Nb$_2$Si (Pnma) by DFT (r2SCAN) -> plasma frequency 3.36 eV, Fermi velocity v$_F$ (rms) 4.54 ×10⁵ m/s, ρ$_0$ × λ 20.7 ×10⁻¹⁶ Ω m², ħω_p,min 2.90 eV, highest plasma frequency ω$_p$ in any direction 3.59 eV, resistivity–mean free path product along the best axis 18.4 ×10⁻¹⁶ Ω m²
Zn$_3$Pt$_3$TiHf$_2$ (Cmcm) by DFT (PBEsol) -> mass density 13.48 g/cm³, ΔE vs. competing phases 11 meV atom⁻¹, DOS at the Fermi level 0.48 per eV per atom
PaSc$_2$K$_3$S$_6$ (C2/m) by DFT (r2SCAN) -> theoretical fundamental gap including spin–orbit effects 0.00 eV
Al$_4$Pt$_2$Fe (R$\bar{3}$m) by DFT (r2SCAN) -> Fe 3d PDOS per atom integrated over occupied states 6.9, Fe 3d-band center vs. E$_F$ (occupied states) -2.27 eV, Pt 5d PDOS per atom integrated over occupied states 9.0, Pt 5d-band center vs. E$_F$ (occupied states) -4.67 eV, Al 3p PDOS per atom integrated over occupied states 2.2, Al 3p-band center vs. E$_F$ (occupied states) -4.28 eV
CrB-type PtZr by the RPA on formation and cohesion (on r2SCAN's orbitals) -> cohesive energy E$_{coh}$ from ACFDT-RPA 6.89 eV atom⁻¹
cuprous phosphate (I$\bar{4}$2m) by DFT (r2SCAN) -> R at λ = 450 nm 13 %, R at λ = 550 nm 13 %, R at λ = 633 nm 13 %, R at λ = 650 nm 13 %
ZnPd$_8$V$_2$ (C2/m) by DFT (r2SCAN) -> Zn quadrupolar coupling constant C$_Q$ (absolute value) 5.54 MHz, highest NQR transition frequency for Zn 1.66 MHz
C20H20F6O4PS12 (P-1), +0.75% uniaxial strain along [010] by r2SCAN+D3(BJ) -> volume per atom 12 A^3/atom; vs expt.: unstrained C20H20F6O4PS12 (P-1): volume 12.20 Å³/atom (293 K, diffraction)
Zr3As2P (Immm) by DFT (r2SCAN) -> mean atoms-in-molecules (AIM) basin volume for Zr 14.2 Å^3, mean atoms-in-molecules (AIM) basin volume for As 26.1 Å^3, mean atoms-in-molecules (AIM) basin volume for P 23.9 Å^3
In7PAs4Sb2 (R3m) by PET-MAD-S 1.6 (machine-learned potential) -> formation enthalpy -0.3 eV atom⁻¹
GaCuIrMg (F$\bar{4}$3m) by DFT (r2SCAN) -> N(E$_F$) 0.35 per eV per atom
TiO$_4$C (Imma) by r2SCAN+rVV10 -> theoretical direct band gap 2.52 eV
Eu2LuNbO6 (P21/c) by DFT (r2SCAN) -> distance to the convex hull 0.0 meV atom⁻¹, E$_{coh}$ per atom 6.60 eV atom⁻¹, mass density 8.18 g/cm³
NiAs-type chromium(II) telluride by DFT (r2SCAN) -> theoretical VBM–CBM gap 0.0 eV; vs expt.: band gap 0 eV (B8_1 (NiAs type), metallic, no gap)
MgZnSe2 (P3m1), at 300 K by r2SCAN+rVV10 -> lattice thermal conductivity (k$_L$) 14 W/(m K), phonon thermal conductivity of the isotopically pure crystal 14 W/(m K), κ$_{ph}$ with boundary scattering for 100 nm grains 7.3 W/(m K), lattice heat diffusivity 8.5 mm²/s, C$_V$ 1.59 MJ/(m³ K), anharmonic phonon linewidth as a percentage of phonon frequency (weighted by heat capacity) 0.79
GaIn$_2$N$_3$ (Cmc2$_1$) by DFT (r2SCAN) -> unit-cell parameter a 3.410 Å, lattice parameter b 17.92 Å, unit-cell parameter c 5.523 Å, mass density 6.718 g/cm³, mean nearest-neighbour distance 2.052 Å
SnPtY (P$\bar{6}$2m) by DFT (r2SCAN) -> unscreened free-carrier plasma energy ħω_p 2.94 eV, unscreened plasma energy (minimum over polarisation directions) 2.26 eV, ħω of the lowest plasmon 14.43 eV, solar absorptivity of the opaque material 49 %, T$_{vis}$ of a 10 nm film 24 %, width of the hyperbolic region 0.02 eV
Mo$_{0.65}$Zr$_{0.35}$S$_2$ (R3m), statistically disordered mixed crystal by r2SCAN+rVV10 -> formation enthalpy -1.1 eV atom⁻¹
HfLa$_2$Se$_5$ (Pnma), for T = 300 K by DFT (r2SCAN) -> frequency at 50% cumulative lattice thermal conductivity 37 cm⁻¹, frequency at 90% cumulative lattice thermal conductivity 111 cm⁻¹
RuPuAsH$_2$ (Cmcm) by DFT (r2SCAN) -> N(E$_F$) with SOC 0.55 per eV per atom
ZrFeCl$_6$ (C2/c) by hybrid DFT (HSE06) -> max abs(m) in Fe atomic spheres 3.61 μB
strontium hafnium oxide (Pnma), barium replacing strontium, 1 in every 8 substituted by SCAN+rVV10 (remark: doubtful: it includes the strain energy of another functional's geometry) -> substitution energy E$_{sub}$ 0.2 eV
tantalum nitride (110)/single-layer tin selenide contact by r2SCAN+rVV10 (remark: the sheet didn't stay whole) -> unrelaxed W$_{sep}$ 3.79 J m⁻²
(C$_2$H$_{10}$N$_2$)Br$_2$ (C2/m) by r2SCAN+rVV10 -> conduction-band effective mass 0.59 m0
Y6Zn23 (Fm-3m), (111) surface, ending in Zn over 3 Zn and, on the other side, ending in 3 Zn over 3 Y by DFT (r2SCAN) -> mean specific surface energy 1.36 J m⁻², isotropic part of the mean tensile surface stress 1.1 N/m
CoRu3B6 (P3m1) by DFT (PBEsol) -> volume per atom 9 A^3/atom
Ga$_2$AgCuY$_2$ (P3m1) by DFT (r2SCAN) -> single-crystal elastic constant C11 175 GPa, single-crystal elastic constant C12 61.8 GPa, single-crystal elastic constant C13 51.5 GPa, single-crystal elastic constant C33 106 GPa, single-crystal elastic constant C44 45.7 GPa, single-crystal elastic constant C14 3.8 GPa
C14H14O2S (Pc) by r2SCAN+rVV10 -> modulus of rigidity 6.0 GPa, Young's modulus E 15.3 GPa, Poisson's ratio σ 0.27, mass density 1.45 g/cm³, B 11.0 GPa, universal anisotropic index 0.33
TiCrMnC (P4/nmm), (001) surface by DFT (r2SCAN) -> surface energy γ 2.1 J m⁻²
Ni$_{12}$Y$_2$P$_7$ (P$\bar{6}$) by DFT (r2SCAN) -> formation enthalpy -0.8 eV atom⁻¹
Nb$_2$SrSb$_2$O$_9$ (I4/mmm) by hybrid DFT (HSE06) -> formation enthalpy -2.2 eV atom⁻¹
SrCaAs2O7 (P-1) by DFT (r2SCAN) -> distance to the convex hull 0.0 meV atom⁻¹, E$_{coh}$ per atom 4.97 eV atom⁻¹, mass density 4.19 g/cm³